Nb3SeI6Br (space group P3m1, #156) | HSE06 | calculated band gap 1.19 eV
CuMg2GaSe4 (space group I-42m) | HSE06 | calculated band gap 2.21 eV
AgBSe2 (space group Cm, #8) | r2SCAN+rVV10 | calculated band gap 1.23 eV
HgCdBe2Se4 (space group I-4, #82) | r2SCAN+rVV10 | calculated band gap 1.70 eV
K2PbZnCl6 (space group R-3, #148) | HSE06 | calculated band gap 4.09 eV
Cu2CdGeTe4 (space group I-42m) | r2SCAN+D3(BJ)-ATM+SOC | calculated band gap 0.00 eV
Zn3BeSe4 (space group P-43m) | HSE06 | calculated band gap 2.99 eV
Gd2MoO6 (space group I-42m) | HSE06 | calculated band gap 4.94 eV [experiment: Gd2MoO6 (C2/c): band gap 3.28 eV (powder, absorption edge from reflection spectrum)]